NiSc7Br12 [R-3] by HSE06 → computed bandgap energy 0.94 eV
Ni8SbP2 [C2/m] by r2SCAN → number of 3p electrons per phosphorus atom in filled states 3.8, centroid of the occupied P 3p PDOS (E_F = 0) -5.98 eV
SrZnOSe [Cmc2_1] by r2SCAN → Fröhlich coupling constant α for electrons 1.18, polaron binding energy for electrons 44 meV, effective mass of the electron polaron 0.30 m₀, Frohlich coupling strength for holes 2.03, E_b (hole polaron) 76 meV, m* (hole polaron) 0.95 m₀
A-site-ordered spinel CuGaCr4S8 by r2SCAN → mean atomic volume 17.6 Å³/atom
CsAcO2 [P6_3/mmc] by r2SCAN → V_zz at the O nucleus 0.96 ×10²¹ V/m², EFG asymmetry parameter η at the O site 0.00, absolute value of the nuclear quadrupole coupling constant of oxygen 0.592 MHz, highest O NQR frequency 0.178 MHz
Pt2TiS6 [C2/m] by r2SCAN+rVV10 → effective mass of electrons 0.69 m₀
TiRuIrSn [I-4m2], Al_Sn, site fraction 1/8 by r2SCAN → ΔE_sub -1.48 eV
Rh8CoNi [P2/m] by r2SCAN → magnetization M 0.38 μ_B/atom
FeSbO2F2 [C2/c], (110) slab, outermost layer a half layer of F, subsurface a half layer of Fe, F, a half layer of F and SbO by r2SCAN+U → position of filled surface states above the valence band edge 0.23 eV, directionally averaged tensile surface stress -0.3 N/m
Sn0.233La0.767Te [Fm-3m], random alloy by r2SCAN+rVV10 (remark: The cell didn't keep the structure that is given, since its atoms moved up to 1.5 Å from their sites, so its values are those of a distorted form) → E_mix -5.8 meV per atom, regular solution parameter Ω -0.065 eV per shared site, theoretical density 6.36 g/cm3, (V − V_Vegard)/V_Vegard 2.9 %
KCrSnS4 [Pm] by r2SCAN → number of 3p electrons per potassium atom in filled states 6.0, occupied K 3p band centre relative to the VBM -13.37 eV, number of 3d electrons per chromium atom in filled states 4.6, occupied Cr 3d band centre relative to the VBM -1.67 eV, number of 5s electrons per tin atom in filled states 1.2, occupied Sn 5s band centre relative to the VBM -7.65 eV
YbMn2Sb2 [P-3m1] by PBEsol (remark: not the ground state) → magnetization M 1.09 μ_B/atom
Sr3O2F [Cmcm] by r2SCAN → lightness (L*) 38, colour parameter a* 6, b* 10, chroma in the CIE L*a*b* colour space 12
Ag2HgGeTe2S2 [Fmm2] by HSE06 with spin–orbit coupling → a-axis electrical conductivity per relaxation time σ/τ of the undoped material at 300 K 0.00037 ×10¹⁸ per Ω m s, a-axis electrical conductivity per relaxation time σ/τ of the undoped material at 600 K 0.073 ×10¹⁸ per Ω m s, a-axis electrical conductivity per relaxation time σ/τ of the undoped material at 900 K 0.57 ×10¹⁸ per Ω m s, intrinsic σ/τ along b at 300 K 0.00035 ×10¹⁸ per Ω m s, intrinsic σ/τ along b at 600 K 0.066 ×10¹⁸ per Ω m s, intrinsic σ/τ along b at 900 K 0.48 ×10¹⁸ per Ω m s
C6H4Cl2N2Ni [Pnma] by r2SCAN+rVV10 → magnon bandwidth 30 meV
K2ZnZrSe3S [Pm] by r2SCAN+rVV10 → theoretical density 4.13 g/cm3, signed distance to the hull of all other phases (positive above) 22 meV per atom, cohesion energy 4.00 eV/atom
YNi2Ge2 [P4/nmm] by r2SCAN → hyperbolic bandwidth 0.00 eV, mean imaginary dielectric constant ε₂ due to interband transitions at wavelengths of 800 to 2500 nm 29
Ca2AgOsO6 [R3] by r2SCAN → avg. Bader charge (Ag) 0.77 e, avg. Bader charge (Ca) 1.61 e, avg. Bader charge (Os) 2.68 e, avg. Bader charge (O) -1.11 e
ordered inverse spinel Zn2TiO4, biaxial ε_∥ = +0.75%, (001) plane by rigid-ion Morse (force field) → mean atomic volume 10.8 Å³/atom; vs experiment: unstrained Zn2TiO4 (P4322): volume 10.81 Å³/atom (diffraction)
Zr5Te6 [P-3m1], at a temperature of 600 K by r2SCAN+rVV10 → upper cut-off frequency enclosing 50% of the integrated spectral thermal conductivity κ(ω) 35 cm⁻¹, upper cut-off frequency enclosing 90% of the integrated spectral thermal conductivity κ(ω) 104 cm⁻¹
MnPd4PtP [P4/mmm] by r2SCAN → N_3d(E_F) of Mn in states/(eV·Mn atom) 0.17, N_4d(E_F) of Pd in states/(eV·Pd atom) 0.16, N_5d(E_F) of Pt in states/(eV·Pt atom) 0.18, N_3p(E_F) of P in states/(eV·P atom) 0.29
ordered MgGe0.5Si0.5N2 [Pmn2_1], C_N, 4b (0.24, 0.81, 0.09) by r2SCAN with HSE06 band edges (remark: further charges may be stable) → full width at half maximum of the emission band at 300 K for electron capture at charge 0 0.54 eV
LaClF2 [Cmcm] by r2SCAN → effective mass of electrons 31.00 m₀
CsCO3 [R-3c] by SevenNet-0 (machine-learned potential) → mean atomic volume 24.1 Å³/atom